Simulation summary

## Ba3 In1 O9 Zr2 (space group P-3m1, no. 164)
HSE results
theoretical electronic band gap: 0.00 eV

## Ag1 Hf1 O5 P1 (space group C2/c, no. 15)
optB88-vdW results
theoretical electronic band gap: 2.92 eV

## CoS (cobalt(II) sulfide) (space group P4/m, no. 83)
r²SCAN results
theoretical electronic band gap: 0.61 eV

## Ru1 Sc5 (space group C2/m, no. 12)
HSE results
theoretical electronic band gap: 0.00 eV

## Nb4 W5 (space group I4/mmm, no. 139), +3.6% uniaxial strain along [110], other dimensions held
HSE03 results
theoretical electronic band gap: 0.00 eV

## Bi4 Ge1 S1 Te6 (space group P-3m1, no. 164)
HSE results
theoretical electronic band gap: 0.78 eV

## orthorhombic scandium tungstate
HSE results
theoretical electronic band gap: 5.77 eV

## V4Pt (space group Fmmm), at 12 GPa
r²SCAN results
theoretical electronic band gap: 0.00 eV

## Zr4TiMg5 (space group P4/mmm), +1% biaxial strain in the (001) plane
GGA-PBEsol results
theoretical electronic band gap: 0.00 eV

## Hf1 N4 Ta1 Ti2 (space group Pmm2, no. 25)
r²SCAN results
theoretical electronic band gap: 0.00 eV

## alpha-gallium fluoride
PBE0 results
theoretical electronic band gap: 8.29 eV
measured: band gap 9.8 eV

## F2 Na15 O18 Re1 Sn4 (space group P-1, no. 2)
HSE results
theoretical electronic band gap: 3.92 eV

## cubic CsPbCl3 (space group Pm-3m)
vdW-DF-cx results
theoretical electronic band gap: 2.01 eV

## Ag2 Cu1 In2 (space group P-3m1, no. 164)
vdW-DF2 results
theoretical electronic band gap: 0.00 eV

## Rb2CuCl3F (space group Amm2)
HSE results
theoretical electronic band gap: 3.26 eV

## Cd2InAsS2 (space group Cmc21)
HSE results
theoretical electronic band gap: 0.96 eV

## B2 Ru2 Th1 (space group Fddd, no. 70)
r²SCAN results
theoretical electronic band gap: 0.00 eV

## Mg5CdZn2O8 (space group P4/mmm)
GW (G₀W₀@r2SCAN) results
theoretical electronic band gap: 2.64 eV

## Hf3 S2 Se2 Te2 (space group P3m1, no. 156), -0.75% biaxial strain in the (0001) plane
r2SCAN+D3(BJ) results
theoretical electronic band gap: 0.00 eV

## TiBr2 (titanium dibromide) (space group R3m, no. 160), on the lattice of TiCl2
HSE06+D3 results
theoretical electronic band gap: 0.94 eV

## B1 La1 N2 (space group P-1, no. 2)
DD-r2SCANH with spin-orbit coupling results
theoretical electronic band gap: 3.57 eV

## Ge3 Ti4 V1(101) slab (space group I4/mcm, no. 140), 8.8 Å film
HSE results
theoretical electronic band gap: 0.00 eV

## Hf1 Rb2 S2 Te1 (space group Cmcm, no. 63)
HSE results
theoretical electronic band gap: 2.19 eV

## O11 Te4 Y2 (space group C2/c, no. 15), start: r²SCAN
GW (G₀W₀@r2SCAN) results
theoretical electronic band gap: 5.39 eV

## ZrSiO4 (space group I41/amd)
evGW0 results
theoretical electronic band gap: 7.65 eV
measured: band gap 7.1 eV (estimate from synchrotron-excited luminescence spectra)

## F6 Hf1 Pu1 (space group Fm-3m, no. 225)
HSE results
theoretical electronic band gap: 0.61 eV

## SrB4O7 (space group Pmn21)
GGA-PBEsol results
theoretical electronic band gap: 7.21 eV
measured: optical gap 10.33 eV (orthorhombic Pmn21, optical absorption edge)

## Al3 Ba2 Ga1 Se8 (space group Pm, no. 6)
HSE results
theoretical electronic band gap: 3.63 eV

## Au1 B1 Pt2 (space group R-3m, no. 166)
r²SCAN results
theoretical electronic band gap: 0.00 eV

## Ag3 S4 Ti1 (space group I-42m, no. 121)
r²SCAN results
theoretical electronic band gap: 0.00 eV

## Cs1 H1 Na1 P1 (space group P3m1, no. 156), at 2 GPa
GW (G₀W₀@HSE06) results
theoretical electronic band gap: 3.06 eV

## Ce1 In1 O1 S2 (space group P4/nmm, no. 129)
HSE results
theoretical electronic band gap: 0.00 eV